Bi2MnTe4 (R-3m): calculated and measured properties

Lattice constant a
- calculated, GGA-PBEsol: 4.272 Å
- calculated, PBE+D3(BJ): 4.28 Å
- calculated, optB86b-vdW: 4.314 Å
- calculated, HSEsol: 4.293 Å
- calculated, r2SCAN meta-GGA: 4.337 Å
- calculated, r2SCAN+D4: 4.317 Å
- calculated, r2SCAN0: 4.332 Å
- calculated, vdW-DF3-opt2: 4.313 Å
- calculated, HSE06 hybrid DFT: 4.335 Å
- calculated, LAK: 4.443 Å
- calculated, PBE0: 4.334 Å
- calculated, DFT-LDA: 4.228 Å
- calculated, GGA-PBE: 4.346 Å
- calculated, SCAN: 4.313 Å
- experiment: 4.334 Å (room-temperature powder XRD)
- experiment: 4.334 Å (diffraction)
- experiment: 4.328 Å (single crystal, single-crystal X-ray diffraction)

Lattice constant c
- calculated, DFT-LDA: 39.83 Å
- calculated, AM05: 41.33 Å
- calculated, r2SCAN+D3(BJ): 41.56 Å
- calculated, r2SCAN meta-GGA: 42.74 Å
- calculated, HSE06 hybrid DFT: 42.82 Å
- calculated, rVV10: 41.46 Å
- calculated, LAK: 43.43 Å
- calculated, r2SCANh: 42.68 Å
- calculated, GGA-PBEsol: 40.38 Å
- calculated, PBE0: 42.86 Å
- calculated, GGA-PBE: 42.77 Å
- calculated, optB88-vdW: 41.45 Å
- calculated, r2SCAN+D4: 41.94 Å
- calculated, r2SCAN+rVV10: 41.72 Å
- experiment: 40.888 Å (295 K, X-ray powder diffraction)
- experiment: 40.679 Å (10 K, neutron powder diffraction)
- experiment: 40.915 Å (powder X-ray diffraction refinement)

Band gap
- calculated, r2SCAN+rVV10: 0.91 eV
- calculated, r2SCAN+D4: 0.99 eV
- calculated, HSE06 hybrid DFT: 1.13 eV
- calculated, GGA-PBEsol: 0.25 eV
- calculated, DFT-LDA: 0.29 eV
- calculated, HSEsol: 1.05 eV
- calculated, r2SCAN+rVV10, corrected for spin-orbit coupling: 0.00 eV
- calculated, GGA-PBE: 0.67 eV
- calculated, vdW-DF3-opt2: 0.37 eV
- calculated, optB88-vdW: 0.55 eV
- calculated, LAK: 0.72 eV
- calculated, vdW-DF-cx: 0.32 eV
- calculated, r2SCAN meta-GGA: 0.70 eV
- calculated, r2SCAN, corrected for spin-orbit coupling: 0.16 eV
- experiment: 0.17 eV (single crystal, 30 K, infrared interband onset)

Volume
- calculated, GGA-PBEsol: 30.4 Å³/atom
- calculated, r2SCAN meta-GGA: 33.16 Å³/atom
- calculated, revTPSS: 31.68 Å³/atom
- calculated, PBE0: 33.2 Å³/atom
- calculated, HSEsol: 31.15 Å³/atom
- calculated, vdW-DF-cx: 30.8 Å³/atom
- calculated, CHGNet 0.3.0+D3(BJ) (machine-learned potential): 30.18 Å³/atom
- calculated, r2SCAN+D4: 32.23 Å³/atom
- calculated, optB88-vdW: 32.33 Å³/atom
- calculated, AM05: 31.24 Å³/atom
- calculated, r2SCAN+rVV10: 31.95 Å³/atom
- calculated, vdW-DF3-opt2: 31.34 Å³/atom
- calculated, HSE06 hybrid DFT: 33.19 Å³/atom
- calculated, GGA-PBE: 33.32 Å³/atom
- experiment: 31.69 Å³/atom (diffraction)